Computed values

W₂Pd₉Cu [P4/mmm, tetragonal]; DFT (r2SCAN); maximum sphere-projected spin moment 0.36 μ_B
Ba₂GdAlTe₅ [P-1, triclinic]; r2SCAN+rVV10; maximum sphere-projected spin moment 7.02 μ_B
LaMnS3 [Pnma]; DFT (r2SCAN); maximum sphere-projected spin moment 3.63 μ_B; energy by which the best altermagnetic configuration is favored over the best non-altermagnetic one -45 meV per magnetic atom
U₂O₃Cl₄ [C2/m, monoclinic]; r2SCAN+rVV10; maximum sphere-projected spin moment 0.90 μ_B
Pd₂OF₃ [Pm, monoclinic]; DFT (r2SCAN); maximum sphere-projected spin moment 1.06 μ_B
L21 Ru₂CrGe; DFT (r2SCAN); maximum sphere-projected spin moment 2.33 μ_B; vs experiment: ordered moment 1.45 μB (powder, for Cr, 5 K, neutron diffraction)
U2Rh2In [P4/mbm]; DFT (r2SCAN); maximum sphere-projected spin moment 1.94 μ_B; energy by which the best altermagnetic configuration is favored over the best non-altermagnetic one -31 meV per magnetic atom
CuAuF5 [P-1]; DFT (r2SCAN); maximum sphere-projected spin moment 0.75 μ_B